Calculated properties

1. zinc-blende BAs, P = 6 GPa: PBE bulk modulus K 156 GPa [measured: BAs (zinc blende, F-43m) at ambient pressure: bulk modulus = 148 GPa]
2. B2 RuTi (Pm-3m): PBEsol bulk modulus K 235 GPa
3. ZrCoH3 (Cmcm): PBE bulk modulus K 151 GPa
4. Ta2BC (Pmmn): r²SCAN bulk modulus K 314 GPa
5. HgCdTe₂ (P4̄m2): PET-OMAD-S (machine-learned potential) bulk modulus K 39 GPa
6. Ni₂ScSbO₆ (R3): r²SCAN bulk modulus K 192 GPa
7. PtSnO₂ (R3̄m): PET-OMat-S (machine-learned potential) bulk modulus K 111 GPa
8. ThCoRuB2 (C2/c): r²SCAN bulk modulus K 197 GPa
9. TaNb (P4/nmm): PET-OMAD-S (machine-learned potential) bulk modulus K 161 GPa
10. GaAl₃N₄ (P4̄m2), uniaxially strained by +1% along [001]: PBEsol bulk modulus K 196 GPa
11. Na₃Sc₂InS₆ (C2/m): PBEsol bulk modulus K 54 GPa
12. Ta2VN3 (P-6m2): r²SCAN bulk modulus K 350 GPa